Calculated properties

Measurements on Lu2O3 (Ia-3) find an electronic permittivity of 4 and a refractive index of 1.91 (polycrystal, at 1060 nm, prism method). According to DFT-PBEsol, A-type Lu₂O₃ (P3̄m1, No. 164) has an average high-frequency dielectric constant of 4.632, an isotropically averaged refractive index n(λ → ∞) of 2.152 and a refractive index difference ne − no of -0.036. At the DFT-PBEsol level, SrCaSc4O8 (F-43m) shows an average high-frequency dielectric constant of 4.144, an isotropically averaged refractive index n(λ → ∞) of 2.036 and a refractive index difference ne − no of 0.000. At the EV93 level, Ag₂AcScSe₄ (P2/m, No. 10) shows an average high-frequency dielectric constant of 8.771 and an isotropically averaged refractive index n(λ → ∞) of 2.962. At the DFT (r2SCAN) level, ScIn₃Se₆ (R3, No. 146) (remark: doubtful) shows an average high-frequency dielectric constant of 10.15 and an isotropically averaged refractive index n(λ → ∞) of 3.186. According to r2SCAN+D3(BJ), BaBO₃ (P1, No. 1) (at 3 GPa) has an average high-frequency dielectric constant of 2.941 and an isotropically averaged refractive index n(λ → ∞) of 1.715. According to DFT (r2SCAN), BaPbS₂ (R3̄m, No. 166) has an average high-frequency dielectric constant of 6.648, an isotropically averaged refractive index n(λ → ∞) of 2.578 and a refractive index difference ne − no of -0.159. According to r2SCAN+D3(BJ)-ATM, beta-CuCNS (P6₃mc, No. 186) (+0.5% (101̄0) biaxial strain) has an average high-frequency dielectric constant of 4.577 and an isotropically averaged refractive index n(λ → ∞) of 2.139. At the AK13 level, KTl₂TaO₄ (Cm, No. 8) (-1.5% (001) biaxial strain) shows an average high-frequency dielectric constant of 3.528 and an isotropically averaged refractive index n(λ → ∞) of 1.878. According to DFT-PBEsol, ScSb₂Se₃SBr (Cm, No. 8) (remark: doubtful) has an average high-frequency dielectric constant of 11.51 and an isotropically averaged refractive index n(λ → ∞) of 3.392. According to DFT-PBEsol, NaBeAs (P6̄m2, No. 187) (remark: doubtful) has an average high-frequency dielectric constant of 7.767, a phonon thermal conductivity along the c-axis at room temperature of 2.507 W/m·K and an isotropically averaged refractive index n(λ → ∞) of 2.787. According to DFT (r2SCAN), Li2TaNbO6 (P1) has an average high-frequency dielectric constant of 3.763 and an isotropically averaged refractive index n(λ → ∞) of 1.940. At the AK13 level, ScCu3Al2O6 (P-3m1) shows an average high-frequency dielectric constant of 5.142, an isotropically averaged refractive index n(λ → ∞) of 2.268 and a refractive index difference ne − no of -0.276.